Simulation summary

compound; symmetry; case; theory; volume per atom [A^3/atom]; expt.
Ca5Cu6O12; P2/c; -; r2SCAN; 12; volume = 12.23 Å³/atom (diffraction)
hexagonal CeMgPt; P-62m; -; r2SCAN; 23; volume = 22.70 Å³/atom (diffraction)
tetragonal Y2Pt9Sn; P4/mmm; -; r2SCAN; 17; -
Mn3FeV2Al2; Fmmm; -; MACE-MPA-0 (machine-learned potential); 12; -
tetragonal Nb3Si2; P4/mbm; -; MACE-MPA-0 (machine-learned potential); 16; -
cubic SrCu3Ge4O12; Im-3; under biaxial strain of +1% in the (001) plane; HSE06; 10; -
orthorhombic Ba3NiO4; Pbam; -; r2SCAN; 18; -
tetragonal Na2BaP2; I4/mmm; -; r2SCAN; 25; -
cubic ordered Cu3Ta0.5Nb0.5Se4; F-43m; -; r2SCAN; 23; -
Mg5CdTe6; Pm; -; MACE-MPA-0 (machine-learned potential); 35; -
Sr2PtCu2; Immm; -; r2SCAN; 22; -
hexagonal BaPb2F6; P-62m; -; r²SCAN+rVV10; 16; -
monoclinic ordered Y3In1.5Al0.5; P2_1/m; -; r2SCAN; 27; -
monoclinic SrLaMnSbO6; Pc; -; r²SCAN+U; 13; -
CuTi4S8; F-43m; -; r2SCAN; 19; -
cubic cerium monosulfide; Fm-3m; -; PBEsol; 22; volume = 24.11 Å³/atom (diffraction)
tetragonal ordered ZnS0.5Se0.25Te0.25; I-4; -; LDA; 21; -
monoclinic Zr3O2; Cm; -; r2SCAN; 15; -
hexagonal ZrMoSe2Te2; P-6m2; -; rVV10; 26; -
Lu2TaNbO8; P-1; -; r2SCAN; 12; -
orthorhombic ordered Sc0.25In0.5Al0.25N; Cmmm; -; MACE-MPA-0 (machine-learned potential); 12; -
orthorhombic Zr5O3; Imm2; -; r2SCAN; 15; -
monoclinic InSH; Pm; -; LDA; 21; -
NiAs-type magnesium selenide; P6_3/mmc; under biaxial strain of -0.75% in the (0001) plane; HSE06; 20; -